Calculated properties

crystal, symmetry, system, theory, result, experiment
Al2GaN2As, I4mm, -, PET-OMAD-S (machine-learned potential), shear modulus (Hill average) 48.03 GPa; Young's modulus (Hill average) 127.6 GPa; elastic constant C11 220.3 GPa; elastic constant C12 53.89 GPa; elastic constant C13 101.7 GPa; elastic constant C33 162.6 GPa, -
CuPdAu7, P-31m, -, EAM (force field), shear modulus (Hill average) 32.85 GPa; Young's modulus (Hill average) 92.50 GPa; highest zone-centre vibration of the computed cell 164.3 cm⁻¹; energy relative to the P312 order 1.089 meV/atom; Poisson's ratio (Hill average) 0.408; longitudinal speed of sound in a polycrystal 3.462 km/s, -
Mg3Y2O6, R3m, -, DFT (PBEsol), shear modulus (Hill average) 49.20 GPa; Young's modulus (Hill average) 129.3 GPa; elastic constant C11 198.6 GPa; elastic constant C12 109.7 GPa; elastic constant C13 71.79 GPa, -
ZrVN2, P3m1, -, PET-OMat-S (machine-learned potential), shear modulus (Hill average) 117.9 GPa; Young's modulus (Hill average) 302.3 GPa; elastic constant C11 359.2 GPa; elastic constant C12 145.4 GPa; elastic constant C13 173.8 GPa; elastic constant C33 380.5 GPa, -
Nb2AuC, P6_3/mmc, -, PET-OMat-S (machine-learned potential), shear modulus (Hill average) 66.80 GPa; Young's modulus (Hill average) 177.8 GPa; elastic constant C11 262.4 GPa; elastic constant C12 107.9 GPa; elastic constant C13 143.4 GPa; elastic constant C33 265.5 GPa, -
Ca3PSb, Pmmn, -, PET-OMAD-S (machine-learned potential), shear modulus (Hill average) 31.49 GPa; Young's modulus (Hill average) 76.09 GPa; Poisson's ratio (Hill average) 0.208; longitudinal speed of sound in a polycrystal 5.126 km/s; transverse speed of sound in a polycrystal 3.112 km/s; elastic Debye temperature 337.6 K, -
ScNiCu, Imma, -, PET-OMat-S (machine-learned potential), shear modulus (Hill average) 48.14 GPa; Young's modulus (Hill average) 127.2 GPa; Poisson's ratio (Hill average) 0.322; longitudinal speed of sound in a polycrystal 5.326 km/s; transverse speed of sound in a polycrystal 2.732 km/s; elastic Debye temperature 374.9 K, -
ordered Ga0.5Al0.5Bi, Aem2, -, MACE-MPA-0 (machine-learned potential), shear modulus (Hill average) 18.15 GPa; Young's modulus (Hill average) 48.14 GPa; highest zone-centre vibration of the computed cell 251.2 cm⁻¹; energy relative to the I-42d order 0.242 meV/atom; Poisson's ratio (Hill average) 0.326; longitudinal speed of sound in a polycrystal 3.285 km/s, -
AgCuAl4, P4/mmm, -, MACE-MPA-0 (machine-learned potential), shear modulus (Hill average) 37.56 GPa; Young's modulus (Hill average) 98.60 GPa; elastic constant C11 137.8 GPa; elastic constant C12 56.07 GPa; elastic constant C13 70.34 GPa; elastic constant C33 120.5 GPa, -
Cr2Ni3AuPd2, Fmmm, -, SevenNet-0 (machine-learned potential), shear modulus (Hill average) 62.46 GPa; Young's modulus (Hill average) 166.9 GPa; highest zone-centre vibration of the computed cell 240.7 cm⁻¹; Poisson's ratio (Hill average) 0.336; longitudinal speed of sound in a polycrystal 4.869 km/s; transverse speed of sound in a polycrystal 2.420 km/s, -
ordered NiGe0.25Si0.75, P4mm, -, GFN1-xTB (tight binding), shear modulus (Hill average) 19.50 GPa; Young's modulus (Hill average) 54.47 GPa; elastic constant C11 108.9 GPa; elastic constant C12 44.24 GPa; elastic constant C13 85.66 GPa; elastic constant C33 254.9 GPa, -
Ti2Pd3Pt3, R-3m, "(1,1) superlattice", EAM (force field), shear modulus (Hill average) 44.35 GPa; Young's modulus (Hill average) 123.8 GPa; Poisson's ratio (Hill average) 0.396; longitudinal speed of sound in a polycrystal 4.386 km/s; transverse speed of sound in a polycrystal 1.817 km/s; elastic Debye temperature 245.7 K, -
RuCuP, F-43m, -, PET-OMAD-S (machine-learned potential), shear modulus (Hill average) 65.91 GPa; Young's modulus (Hill average) 178.2 GPa; elastic constant C11 305.1 GPa; elastic constant C12 148.6 GPa; elastic constant C44 58.78 GPa; Poisson's ratio (Hill average) 0.352, -
Pb5CdSn2Se8, Cm, -, PET-OMat-S (machine-learned potential), shear modulus (Hill average) 18.74 GPa; Young's modulus (Hill average) 49.36 GPa; Poisson's ratio (Hill average) 0.317; longitudinal speed of sound in a polycrystal 3.096 km/s; transverse speed of sound in a polycrystal 1.603 km/s; elastic Debye temperature 174.5 K, -
magnesium chromate (MgCrO4), Cmcm, -, PET-OMAD-S (machine-learned potential), shear modulus (Hill average) 43.16 GPa; Young's modulus (Hill average) 106.1 GPa; Poisson's ratio (Hill average) 0.230; longitudinal speed of sound in a polycrystal 6.195 km/s; transverse speed of sound in a polycrystal 3.670 km/s; elastic Debye temperature 526.9 K, -
Ca4SnGeS6, C2/m, -, SevenNet-l3i5 (machine-learned potential), shear modulus (Hill average) 31.07 GPa; Young's modulus (Hill average) 78.06 GPa; Poisson's ratio (Hill average) 0.256; longitudinal speed of sound in a polycrystal 5.421 km/s; transverse speed of sound in a polycrystal 3.105 km/s; elastic Debye temperature 359.3 K, -
YCuS2, P3m1, -, SevenNet-l3i5 (machine-learned potential), shear modulus (Hill average) 26.41 GPa; Young's modulus (Hill average) 71.05 GPa; energy relative to the C2/m structure 5.74 meV/atom; Poisson's ratio (Hill average) 0.345; longitudinal speed of sound in a polycrystal 5.037 km/s; transverse speed of sound in a polycrystal 2.450 km/s, -
Ir3Cu5, P4mm, -, SevenNet-l3i5 (machine-learned potential), shear modulus (Hill average) 55.38 GPa; Young's modulus (Hill average) 149.2 GPa; elastic constant C11 218.5 GPa; elastic constant C12 165.1 GPa; elastic constant C13 140.2 GPa; elastic constant C33 167.6 GPa, -
CaCu2Si2N, I4/mmm, -, MACE-MPA-0 (machine-learned potential), shear modulus (Hill average) 35.51 GPa; Young's modulus (Hill average) 95.61 GPa; elastic constant C11 123.0 GPa; elastic constant C12 63.49 GPa; elastic constant C13 99.13 GPa; elastic constant C33 260.9 GPa, -
Pb6SSeTe4, P3m1, -, rVV10, shear modulus (Hill average) 24.93 GPa; Young's modulus (Hill average) 62.86 GPa; elastic constant C11 75.37 GPa; elastic constant C12 22.57 GPa; elastic constant C13 33.84 GPa, -
TiMo2B4, Immm, -, PET-OMAD-S (machine-learned potential), shear modulus (Hill average) 189.3 GPa; Young's modulus (Hill average) 458.4 GPa; Poisson's ratio (Hill average) 0.211; longitudinal speed of sound in a polycrystal 8.498 km/s; transverse speed of sound in a polycrystal 5.144 km/s; elastic Debye temperature 802.5 K, -
Pd7Al, I4/mmm, -, EAM (force field), shear modulus (Hill average) 45.05 GPa; Young's modulus (Hill average) 124.1 GPa; elastic constant C11 205.6 GPa; elastic constant C12 151.4 GPa; elastic constant C13 150.8 GPa; elastic constant C33 202.8 GPa, -
In7As2Sb5, R3m, -, r2SCAN meta-GGA, shear modulus (Hill average) 22.92 GPa; Young's modulus (Hill average) 59.05 GPa; elastic constant C11 80.83 GPa; elastic constant C12 31.85 GPa; elastic constant C13 26.25 GPa; elastic constant C33 87.81 GPa, -
TiNbCN, R-3m, -, PET-OMAD-S (machine-learned potential), shear modulus (Hill average) 162.5 GPa; Young's modulus (Hill average) 406.1 GPa; elastic constant C11 468.0 GPa; elastic constant C12 154.1 GPa; elastic constant C13 182.7 GPa; elastic constant C33 457.4 GPa, "TiNbCN (alloy, Fm-3m): Young's modulus = 460 GPa (sound velocity)"